Simulation summary

CrMn4Ru (space group C2) / DFT (r2SCAN) / net magnetic moment: 0.00 μB/atom
fcc tantalum metal / TPSS (remark: doubtful: it includes the strain energy of another functional's geometry) / energy relative to the Pm-3n structure: 219.8 meV/atom
La2RuIr3 (space group P63/mmc), 193Ir Mössbauer spectrum / DFT (r2SCAN) / isomer shift against Ir metal (Ir): 1.25 mm/s
CrB-type AlHf (space group Cmcm), (001) surface plane, terminated by AlHf over AlHf / DFT (r2SCAN) / surface energy: 1.92 J/m2
Ba2S2Te2Ti (space group I4/mmm) / DFT-PBEsol / bulk modulus: 50 GPa
M-type lutetium orthotantalate (space group C2/c), biaxial ε∥ = -2.4%, (001) plane / r²SCAN50+SOC / computed band gap: 9.01 eV
SrBi2O6 (space group P-31m) / DFT (r2SCAN) / lattice constant a: 5.586 Å / lattice constant c: 5.368 Å / density: 6.888 g/cm³ / mean distance to the nearest neighbour: 2.168 Å / shortest distance from O to its first shell of neighbours: 2.118 Å / longest distance from O to its first shell of neighbours: 2.118 Å; vs experiment: a = 5.541, c = 5.34 Å (diffraction)
N2SrTi (space group P4/nmm) / r²SCAN shifted to the HSE06 gap / refractive index at 589 nm (across c): 2.95 / refractive index at 589 nm (along c): 2.81
Al2Cu15La2 (space group R-3m) / DFT (r2SCAN) / states at the Fermi level per eV per atom of its element (La 5d): 1.34 / states at the Fermi level per eV per atom of its element (La 4f): 0.082 / states at the Fermi level per eV per atom of its element (Cu 3d): 0.15 / states at the Fermi level per eV per atom of its element (Al 3p): 0.75
YBiAlTe3 (space group P-3m1) / HSE06 with spin-orbit coupling / band gap by HSE06 with spin-orbit coupling: 0.27 eV / topological band gap by HSE06: 0.27 eV
ClHSZr (space group R3m) / DFT (LDA) / lowest optical phonon at the zone centre (negative if imaginary): 198.5 cm⁻¹
film of Tl3Ca on amorphous Al2O3 / DFT (r2SCAN) (remark: a learned potential made the glass; this method failed a lab check: effective work function on HfO₂) / effective work function: 3.423 eV
Ba8In6O17 (space group C2/m), (001) surface plane / DFT (r2SCAN) / surface energy: 0.75 J/m2
CuPaRbS3 (space group Cmcm) / r²SCAN+rVV10 / largest spin moment within a sphere: 0.92 μB
Nb3Si2 (110)/MgCl2 (0001) stack / r²SCAN+rVV10 with HSE06 band edges (remark: this method failed a lab check: a barrier's change between two metals on one substrate) / electron barrier: 1.99 eV / hole barrier: 5.02 eV
C6H6Cl5NZr (space group P21/c) / r²SCAN+rVV10 / volume: 15.0 Å³/atom
AlBi3S6 (space group Cmc21) / hybrid DFT (HSE06) / electronic permittivity: 10.1 / refractive index: 3.18 / birefringence: 0.093 / reflectance below the gap: 0.272 / electronic polarisability: 43.7 Å³ per formula unit
wurtzite aluminium nitride (space group P63mc), Si(Al)–N(i) center / hybrid DFT (HSE06) (remark: the host may rearrange around Si_Al–N_i(-2); shallow levels aren't counted) / lowest stable charge: -2 e
AsCdCl6Tl (space group P312) / r²SCAN+rVV10 shifted to the HSE06 gap / onset of direct absorption at 1 per μm: 3.94 eV / computed onset above band gap: 0.30 eV / onset of direct absorption at 10 per μm: 4.08 eV / direct absorption at 589 nm: 0.00 per μm / efficiency of an ideal solar cell 0.5 μm thick by direct absorption: 0.0 %
BiScTe3 (space group R3m) / vdW-DF-cx / formation energy: -0.71 eV/atom
Ag3SnTe4 (space group I-42m) / PBEsol+SOC / highest phonon energy: 21 meV
Li4ZrIrO6 (space group C2) / r²SCAN shifted to the HSE06 gap / computed onset above band gap: 0.14 eV / onset of direct absorption at 10 per μm: 2.53 eV / direct absorption at 589 nm: 4.5 per μm / efficiency of an ideal solar cell 0.5 μm thick by direct absorption: 20.8 %
CeLi8Se6 (space group R-3) / DFT (r2SCAN) / energy above hull: 20 meV/atom / cohesive energy: 3.63 eV/atom / density: 3.69 g/cm³
Cd7Hg8O16Y (space group C2/m), (120) surface plane / DFT (r2SCAN) / work function: 3.61 eV
In3Li3Pt2 (space group R3m) / DFT (r2SCAN) / reflectance (450 nm): 34 % / reflectance (550 nm): 59 % / reflectance (633 nm): 81 % / reflectance (650 nm): 83 %
Ba2HfTe4 (space group Pbam) / r²SCAN+rVV10 / density: 6.08 g/cm³ / energy above competing phases: 75 meV/atom / cohesive energy: 4.56 eV/atom
AlBaInSe4 (space group P4/nbm) / hybrid DFT (HSE06) / computed least direct gap: 2.93 eV / computed band gap with spin-orbit coupling: 2.43 eV
BaCs4O18V6 (space group R3c) / DFT (r2SCAN) / field gradient Vzz (Ba): 1.71 ×10²¹ V/m² / field gradient's asymmetry (Ba): 0.00 / quadrupole coupling size (Ba): 9.77 MHz / highest NQR line (Ba): 4.89 MHz
Au2BaRh (space group R-3m) / DFT (r2SCAN) / volume: 25.2 Å³/atom
Au2GeZr (space group P4/mmm) / DFT (r2SCAN) / formation energy: -0.42 eV/atom
pentaniobium trisilicide (Nb5Si3) (space group I4/mcm), (112) surface plane, terminated by a half layer of Nb over Nb / DFT (r2SCAN) / work function: 3.66 eV
2H-zinc(II) selenide, Zn(i) / r²SCAN with HSE06 band edges (remark: further charges may be stable) / zero phonon line (hole capture at charge +1): 1.39 eV / relaxation energy (hole capture at charge +1): 0.46 eV / mean phonon energy (hole capture at charge +1): 21 meV / lower bound on the Huang Rhys factor (hole capture at charge +1): 21.9 / classical barrier to nonradiative capture (hole capture at charge +1): 0.47 eV / emission peak if radiative (hole capture at charge +1): 0.93 eV